DFT results

r2SCAN+rVV10 gives Bi2OSe2 (space group P4/nmm) an n-type DOS effective mass of 1.3 m_e, an effective density of states for electrons at room temperature of 3.7e+19 cm⁻³, a gap to the next-higher conduction band of 0.00 eV, an effective mass of holes of 0.21 m_e, a density of states effective mass of holes of 1.1 m_e and a valence band effective density of states N_v at room temperature of 3e+19 cm⁻³.
r2SCAN+U predicts that Cr3Ti(PO4)6 (space group P1) has a n(O 2p) per atom summed over filled states of 4.9 and an occupied O 2p band center relative to the valence band maximum of -3.21 eV.
Experiment gives NbO2 (I41/a) a volume of 11.68 Å³/atom (diffraction). r2SCAN+D4 predicts that alpha-NbO2 (space group I41/a) has an average volume per atom of 11.7 A^3/atom.
HSE06 predicts that a C-for-N substitution (CN) in wurtzite AlN (remark: C_N(+5) may not be converged) has a net spin magnetic moment m_s at defect charge +5 of 0 Bohr magnetons.
r2SCAN predicts that CuGeTeO6 (space group C2/c) has a closest Ge–O contact distance of 1.87 Å, a closest Te–O contact distance of 1.90 Å and a closest Cu–O contact distance of 2.00 Å.
r2SCAN+D3(BJ) gives ZnSiN2 (space group R3m) (-1% biaxial strain in the (10-10) plane) a calculated VBM–CBM gap of 1.20 eV.
r2SCAN+rVV10 gives cubic SrTiO3(100) with a tetragonal In2S3(001) overlayer an ideal work of separation (W_sep) of 1.03 J m-2, a smallest cross-interface atomic separation of 2.22 Å and an interfacial dipole energy of 2.96 eV.
r2SCAN+rVV10 gives Y5Bi4Te (space group I4/m) an average volume per atom of 30.7 A^3/atom.
r2SCAN+rVV10 predicts that hexagonal NiSb(0001) with a tetragonal FeNi(100) overlayer, lattice match 2 has a smallest cross-interface atomic separation of 2.38 Å and a contact potential difference (CPD) of 0.0509 eV.
r2SCAN predicts that LiScNiGe (space group F-43m) has a ⟨q_Bader⟩(Li) of 0.83 e, a ⟨q_Bader⟩(Sc) of 1.41 e, a ⟨q_Bader⟩(Ni) of -1.01 e and a ⟨q_Bader⟩(Ge) of -1.23 e.
r2SCAN predicts that CsAuF6 (space group R-3) has a hole effective mass in the ab plane of 7.5 m_e and a m_h* along c of 12 m_e.
r2SCAN+rVV10 with HSE06 band edges gives the cubic LiGa(100)/orthorhombic PbBr2(100) contact (remark: this method failed a lab check: a barrier's change between two metals on one substrate) a Schottky barrier height for holes of 3.04 eV.
MS1 predicts that RbGeTe2 (space group I4/mcm) has an electronic density of states near the Fermi level (within about 0.2 eV) of 0.297 states/eV per atom.
r2SCAN predicts that Ce7Ni3 (space group P6_3mc) has a ratio of absorption cross-section to particle volume for a small sphere suspended in water at wavelengths of 400 to 700 nm of 13 μm²/μm³ and a ratio of absorption cross-section to particle volume for a small sphere suspended in water at wavelengths of 700 to 1350 nm of 3.9 μm²/μm³.
r2SCAN gives YIn2CrS6 (space group R3) a 15 component of the elastic stiffness tensor in Voigt notation of -3.4 GPa.
HSE12s gives YRuAl2 (space group Cmcm) (on the lattice of YCoAl2) an electronic density of states near the Fermi level (within about 0.2 eV) of 0.542 states/eV per atom.
r2SCAN+rVV10 with HSE06 band edges gives Pr vacancy in CsPrS2 (space group R-3m) (remark: further charges may be stable) a number of unpaired spins in the +3 charge state (4f electrons not counted) of 0.00, a number of unpaired spins in the +1 charge state (4f electrons not counted) of 0.00, a number of unpaired spins in the -2 charge state (4f electrons not counted) of 1 and a number of unpaired spins in the -3 charge state (4f electrons not counted) of 0.00.
HSE06 gives Na3BSe3 (space group P2_1/c) a calculated VBM–CBM gap of 3.27 eV.
HSE06 + SOC predicts that the AlAs/GaAsP (31.25% P) heterojunction, coherently strained to (001)-oriented GaAs0.6875P0.3125 has a conduction band lineup (second layer measured from the first layer) of 0.263 eV, a valence band lineup (first layer measured from the second layer) of -0.415 eV, a calculated energy gap of the first layer of 1.867 eV and a calculated energy gap of the second layer of 1.716 eV.
When CsSnI3 (Pnma) is measured, the volume is 43.59 Å³/atom (300 K, diffraction). r2SCAN predicts that yellow-phase CsSnI3 has an average volume per atom of 45.4 A^3/atom.
r2SCAN+rVV10 predicts that a-In0.65W0.18Ge0.11Si0.06O1.86 (remark: a learned potential made the glass) has a mean Born charge of Ge of 3.55 e, a mean Born charge of In of 3.38 e, a mean Born charge of O of -2.01 e, a mean Born charge of Si of 3.32 e and a mean Born charge of W of 5.21 e.
r2SCAN predicts that a Si0.9Pr0.1O1.95/GaN gate stack (remark: a learned potential made the glass) has a mass density of the insulator of 2.580 g/cm^3 and an ε_inf (insulator) of 2.256.
rMS-RPBEl gives the (001) surface of Zr4N5 (space group C2/m) (6.8 Å film) a calculated VBM–CBM gap of 0.00 eV.
r2SCAN+rVV10 with HSE06 band edges gives a Zr-for-Hf substitution (ZrHf) in 1T-HfS2 (space group P-3m1) (optimal growth conditions for forming the defect) a defect formation energy with E_F halfway between the VBM and CBM of 0.04 eV.
r2SCAN+rVV10 predicts that Li4ZnGe2TeSe6 (space group Cc) has a total magnetic moment per atom of 0.00 μ_B/atom.
r2SCAN + SOC gives Ba3TaP3O (space group Pnma) a magnitude of the valence-band spin splitting of 0.00 meV, a linear-in-k valence-band spin-splitting parameter of 0.00 eV Å, a SOC-induced conduction-band spin splitting of 0.00 meV and a coefficient α of the linear-in-k spin splitting in the conduction band of 0.00 eV Å.
r2SCAN predicts that Bi6ZnO4(AsO4)4 (space group P1) has an elastic shear modulus of 31.9 GPa, a modulus of elasticity in tension of 80.9 GPa, a Poisson ratio of 0.27, a theoretical density of 7.27 g/cm^3, a bulk modulus under hydrostatic loading of 55.3 GPa and a universal anisotropy of 1.4.
PBEsol predicts that LT-TiPtGe (under 12 GPa) has a min. optical phonon freq. at Γ (imag. as negative) of 224.4 cm^-1, a direction-averaged lattice contribution to the thermal conductivity at room temperature of 41.19 W m-1 K-1 and a κ_l,avg (300 K, no isotope scattering) of 42.44 W m-1 K-1.
r2SCAN + SOC gives hole transport in kesterite-type Cu2ZnGeSe4 (remark: The undoped crystal's own electrons and holes change the coefficient by 10 μV/K or more up to 10¹⁹ per cm³ at 600 K and up to 10²⁰ at 900 K, and the second set's often at heavier doping and lower temperature too. Those values, of which some even have their sign reversed, hang on the gap, and on giving electrons and holes the same relaxation time. r2SCAN usually makes a gap too narrow. HSE06 gives these bands a gap of 0.99 eV) a Seebeck coefficient at room temperature and a carrier concentration of 1e+18 cm⁻³ of 478 uV/K, a Seebeck coefficient at room temperature and a carrier concentration of 1e+19 cm⁻³ of 295 uV/K, a Seebeck coefficient at room temperature and a carrier concentration of 1e+20 cm⁻³ of 152 uV/K and a Seebeck coefficient at room temperature and a carrier concentration of 1e+21 cm⁻³ of 64 uV/K.
HSE06 gives CoSn(PO4)2 (space group P2_1/m) a size of the largest magnetic moment inside any cobalt atomic sphere of 2.61 Bohr magnetons.
r2SCAN+rVV10 predicts that Rb2Sb4S7 (space group P2_1/c) has a closest Sb–S contact distance of 2.42 Å and a closest Rb–S contact distance of 3.31 Å.
r2SCAN gives the (10-10) face of TiVInC (space group P-3m1) (top layer In (out of TiVIn), then TiV (out of TiVIn) and 2 C) an out-of-plane displacement of outer indium atoms (positive away from the slab centre) of 0.02 Å.